Simulation summary

Ta7Ti (space group P4/mmm, tetragonal) was studied in PBEsol, where its average DOS within approximately ±0.2 eV of the Fermi level equals 1.526 states/eV per atom. CdNa6Ge2(010) surface (space group C2/m, monoclinic) (7.8 Å film) was studied in HSE06, where its average DOS within approximately ±0.2 eV of the Fermi level equals 0.349 states/eV per atom. Within HISS, CoIr (space group I41/amd, tetragonal) is found to have an average DOS within approximately ±0.2 eV of the Fermi level of 0.341 states/eV per atom, a spin polarisation near the Fermi level of 36.81 % and a maximum spin magnetic moment on a single atom of 2.179 Bohr magnetons. Within LDA, CdNi2Sr (space group R-3m, rhombohedral) is found to have an average DOS within approximately ±0.2 eV of the Fermi level of 0.537 states/eV per atom. Cd2Cr4CAs (space group P-3m1, trigonal) was studied in AM05 (remark: not the ground state; doubtful), where its average DOS within approximately ±0.2 eV of the Fermi level equals 0.987 states/eV per atom. Within r2SCAN, Cr5Ta3 (space group Cmmm, orthorhombic) (+3% uniaxial strain along [010]) is found to have an average DOS within approximately ±0.2 eV of the Fermi level of 0.679 states/eV per atom, a total energy per atom referenced to zero strain of 6.458 meV atom⁻¹ and a uniaxial stress σ (positive in tension) of 5.425 GPa. Within r2SCAN, Ir5Ta3 (space group Amm2, orthorhombic) (at 6 GPa) is found to have an average DOS within approximately ±0.2 eV of the Fermi level of 0.500 states/eV per atom. Ti2LaBaN5 (space group P4/mmm, tetragonal) (+1.5% uniaxial strain along [001]) was studied in WC, where its average DOS within approximately ±0.2 eV of the Fermi level equals 0.601 states/eV per atom, its total energy per atom referenced to zero strain equals 1.591 meV atom⁻¹ and its uniaxial stress σ (positive in tension) equals 2.739 GPa. Within PBEsol, SrPd2In (space group Pmma) (-1% biaxial strain in the (001) plane) is found to have an average DOS within approximately ±0.2 eV of the Fermi level of 0.422 states/eV per atom, a total energy per atom referenced to zero strain of 2.025 meV atom⁻¹ and a half-trace of the in-plane stress tensor (compression negative) of -1.460 GPa. Within BLYP, CuAgNi4 (space group Amm2, orthorhombic) is found to have an average DOS within approximately ±0.2 eV of the Fermi level of 1.466 states/eV per atom, a spin polarisation near the Fermi level of -71.14 % and a maximum spin magnetic moment on a single atom of 0.460 Bohr magnetons. Within PBEsol, Ni3Ti5 (space group P4/mmm, tetragonal) (-1.2% biaxial strain in the (001) plane) is found to have an average DOS within approximately ±0.2 eV of the Fermi level of 1.077 states/eV per atom, a total energy per atom referenced to zero strain of 1.710 meV atom⁻¹ and a half-trace of the in-plane stress tensor (compression negative) of -1.429 GPa. A (110) film of CrRuIrGa (about 10 Å thick, with Mn for the outermost Cr) was studied in PBEsol, where its average DOS within approximately ±0.2 eV of the Fermi level equals 0.988 states/eV per atom, its spin polarisation near the Fermi level equals 45.38 % and its maximum spin magnetic moment on a single atom equals 3.310 Bohr magnetons. 1T-niobium diselenide (-1.2% uniaxial strain along [11-20]) was studied in GFN1-xTB (tight binding), where its average DOS within approximately ±0.2 eV of the Fermi level equals 1.197 states/eV per atom, its avg. Fermi velocity v_F equals 2.105 10⁵ m/s, its total energy per atom referenced to zero strain equals 0.252 meV atom⁻¹ and its uniaxial stress σ (positive in tension) equals -0.544 GPa. Zn8Cd (space group I4/mmm, tetragonal) was studied in r2SCAN, where its average DOS within approximately ±0.2 eV of the Fermi level equals 0.312 states/eV per atom. Within LDA, potassium peroxydicarbonate (KCO3) (space group R-3c, rhombohedral) (remark: doubtful: the average over energy may be far from the value at the Fermi level itself, and can even change the other way) is found to have an average DOS within approximately ±0.2 eV of the Fermi level of 1.078 states/eV per atom. L12 CrPt3 (space group Pm-3m) was studied in rMGGAC, where its average DOS within approximately ±0.2 eV of the Fermi level equals 1.266 states/eV per atom, its avg. Fermi velocity v_F equals 3.068 10⁵ m/s, its spin polarisation near the Fermi level equals 47.49 % and its maximum spin magnetic moment on a single atom equals 3.265 Bohr magnetons. As measured, CrPt3 (Pm-3m) has an ordered moment of 2.88 μB (for Cr, polarized neutron diffraction).